Y2ScPt2 (P4/mbm) by r2SCAN meta-GGA -> real part of the dielectric function at 633 nm -5.0, optical dielectric constant (imaginary part, 633 nm) 17
C₆H₈BKN₄ (Cmc2₁), mobile holes (h⁺) by HSE06 with spin–orbit coupling (remark: The holes are so heavy that they may hop rather than move in bands, which the calculation assumes) -> S (900 K, doping 1e+18 cm⁻³) 872 uV/K, S (900 K, doping 1e+19 cm⁻³) 674 uV/K, S (900 K, doping 1e+20 cm⁻³) 476 uV/K, S (900 K, doping 1e+21 cm⁻³) 277 uV/K
V₂C (P-3m1), P at infinite dilution by r2SCAN meta-GGA (remark: it replaces C; with a chemical potential of -1.68 eV for the replaced atom) -> solution energy relative to the elemental solute 0.23 eV
NaInS₂ (R-3m), mobile electrons by r²SCAN with spin–orbit coupling -> S (600 K, doping 1e+18 cm⁻³) -578 uV/K, S (600 K, doping 1e+19 cm⁻³) -381 uV/K, S (600 K, doping 1e+20 cm⁻³) -193 uV/K, S (600 K, doping 1e+21 cm⁻³) -64 uV/K
La₃Ir₂Cu₂Si₄ (Immm) by r2SCAN meta-GGA -> Cu 3d PDOS per atom integrated over occupied states 9.7, occupied Cu 3d band center relative to the Fermi level -3.46 eV, Si 3p PDOS per atom integrated over occupied states 3.0, occupied Si 3p band center relative to the Fermi level -3.19 eV
TiNi15Zn4 (P4/mmm) by r²SCAN with spin–orbit coupling -> magnetic anisotropy energy density -0.011 MJ/m³, anisotropy energy E_ani -0.0011 meV per magnetic atom, magnetic polarization J (spin only) 0.31 T
rutile MoO2 (P42/mnm) by DFT (PBEsol) -> atomic volume 11 A^3/atom [measured: volume 11.02 Å³/atom (diffraction)]
LiSc₂O₃ (C2/m), spin-orbit: if heavy by r2SCAN meta-GGA -> α²F-weighted log-average phonon energy from r2SCAN, including any correction for SOC 30.5 meV, r2SCAN London penetration depth λL in the clean limit, including any SOC correction 64 nm, coherence length ξ of the defect-free superconductor from r2SCAN, with any correction for spin-orbit interaction 25 nm, superconducting gap variation across the Fermi surface (r2SCAN, SOC-corrected where applicable) 33 %, λ⟨ω²⟩ (r2SCAN, with any SOC correction) 1022 meV²
hexagonal CuScO₂ (11-22) on a tetragonal CuInS₂ (101) substrate by r²SCAN+rVV10 with HSE06 band edges -> band offset VBM(CuScO₂) − VBM(CuInS₂) -0.611 eV, band offset CBM(CuScO₂) − CBM(CuInS₂) 1.85 eV
VW₇ (P4/mmm) by r2SCAN meta-GGA -> phonon-limited basal-plane resistivity at 300 K 4.891 μΩ cm, c-axis ρe-ph at 300 K 5.285 μΩ cm, EPC constant λ 0.198, average distance an electron travels between collisions at 300 K 22.66 nm
R3m InGaZnO4(11-20) on I4mm Pb2ZrTiO6(110) [perovskite (100)] by r²SCAN+rVV10 -> ideal work of separation (W_sep) 1.99 J/m^2, smallest cross-interface atomic separation 1.98 Å, dipole-induced potential shift at the interface 0.52 eV
Sr₃Pt₈Au (R3m) by r2SCAN meta-GGA -> shear modulus 56.0 GPa, Young's modulus (Y) 148 GPa, Poisson ratio (ν) 0.32, density ρ 14.6 g/cm3, modulus of hydrostatic compression 141 GPa, universal anisotropic index 0.16
SrCaAg2P2 (P-3m1) by TPSS -> calculated energy band gap 0.2 eV
In2GeS (I-42d), holes by r²SCAN with spin–orbit coupling (remark: The undoped crystal's own electrons and holes change the coefficient by 10 μV/K or more up to 10¹⁹ per cm³ at 600 K and up to 10²⁰ at 900 K, and the second set's often at heavier doping and lower temperature too. Those values, of which some even have their sign reversed, hang on the gap, and on giving electrons and holes the same relaxation time. r2SCAN usually makes a gap too narrow. HSE06 gives these bands a gap of 0.70 eV) -> maximum power factor per unit relaxation time (PF/τ) at 300 K 25 ×10¹⁰ W/(m K² s), maximum power factor per unit relaxation time (PF/τ) at 600 K 57 ×10¹⁰ W/(m K² s), maximum power factor per unit relaxation time (PF/τ) at 900 K 76 ×10¹⁰ W/(m K² s)
BaPb₂As₂ (R-3m) by r²SCAN+rVV10 -> real part of the dielectric function at 633 nm 20, optical dielectric constant (imaginary part, 633 nm) 11
NaAg₂PuBr₆ (R-3) by r²SCAN+rVV10 -> effective electron mass in the c direction 38 m_e